First-principles data

formula  symmetry  case  method  remark  result  observed
B19 TiAu  -  -  SevenNet-l3i5 (machine-learned potential)  -  bulk elastic modulus 138 GPa  -
Ru3Pd3Al5In  Cmm2, #35  -  MS-PBEl  -  electronic DOS in a window of about ±0.4 eV centered on the Fermi energy 0.234 states/eV per atom  -
cubic Fe (110) contact to cubic K2Te (110)  -  -  r2SCAN+rVV10 with HSE06 band edges  this method failed a lab check: a barrier's change between two metals on one substrate  n-type SBH 0.429 eV; p-type SBH 2.35 eV  -
CaScGaS4  Imma, #74  -  r2SCAN meta-GGA  -  average atomic basin volume of calcium from Bader analysis 12.4 Å^3; average atomic basin volume of scandium from Bader analysis 10.4 Å^3; average atomic basin volume of gallium from Bader analysis 13.1 Å^3; average atomic basin volume of sulfur from Bader analysis 29.3 Å^3  -
Ba2Sr5Ca3  C2/m, #12  -  r2SCAN meta-GGA  -  electron count per formula unit in the interstitial region 0.41  -
YSc5In3  P6_3/mcm, #193  -  r2SCAN meta-GGA  -  yttrium 4d density of states at the Fermi energy per eV per yttrium atom 0.93; scandium 3d density of states at the Fermi energy per eV per scandium atom 1.23; indium 5s density of states at the Fermi energy per eV per indium atom 0.005; indium 5p density of states at the Fermi energy per eV per indium atom 0.16  -
NbSn3  Imm2, #44  -  r2SCAN meta-GGA  -  density of states at the Fermi energy including spin-orbit interaction 0.40 per eV per atom  -
Cs2CuHgCl6  I4/mmm  -  r2SCAN+U+rVV10  -  Cs 5p orbital occupancy per atom 6.0; Cs 5p-band center vs. VBM (occupied states) -6.46 eV; Cu 3d orbital occupancy per atom 9.4; Cu 3d-band center vs. VBM (occupied states) -3.41 eV; Hg 5d orbital occupancy per atom 9.9; Hg 5d-band center vs. VBM (occupied states) -5.94 eV  -
Ba3Al2P4  Pnma, #62  -  r2SCAN with spin–orbit coupling  -  intrinsic Seebeck coefficient along the a axis at 900 K -258 uV/K; thermoelectric power of the undoped crystal parallel to the b axis at 900 K -313 uV/K; intrinsic c-axis thermopower at 900 K 67 uV/K  -
Sc4RuCo  I422, #97  under 8 GPa  SevenNet-l3i5 (machine-learned potential)  -  V/N 18.1 A^3/atom  -
diindium pentatelluride  I4/m, #87  -  r2SCAN meta-GGA  -  a-axis length 8.252 Å; lattice parameter c 7.423 Å; mass per unit volume 5.700 g/cm3; average nearest-neighbor distance 2.864 Å  -
Cr4AlB6 MAB phase  -  (0 1 0)-oriented surface, outermost layer Al, subsurface Cr and, on the other side, outermost layer Cr, subsurface B  r2SCAN meta-GGA  -  average surface energy of the two slab faces 2.35 J/m^2; mean tensile surface stress averaged over in-plane directions 0.6 N/m  -
Ca0.25Ba0.75F2  Pnma, #62  statistically disordered mixed crystal  HSE06 hybrid DFT  -  calculated band gap in the presence of spin-orbit coupling 8.91 eV  -
C6H16N2O10Te2V2  P-1, #2  -  r2SCAN+rVV10  -  magnitude of CQ(V) 3.69 MHz; highest V NQR frequency 0.706 MHz; electric field gradient Vzz at Te -58.9 ×10²¹ V/m²; η of the EFG at Te 0.34  -
Pb4V2O4(Se2O5)(SeO3)4  Fdd2, #43  -  r2SCAN+rVV10  -  V/N 14.7 A^3/atom  volume 15.07 Å³/atom (296 K, diffraction)
Pb3ZrTi2O9  Cm, #8  -  r2SCAN meta-GGA  -  electron effective mass mn* (density of states) 3.4 m₀; NC (300 K) 1.5e+20 per cm³; spacing of the two lowest CBs 0.51 eV; mh* 0.60 m₀; mh* (DOS) 1.0 m₀; effective valence band density of states (300 K) 2.7e+19 per cm³  -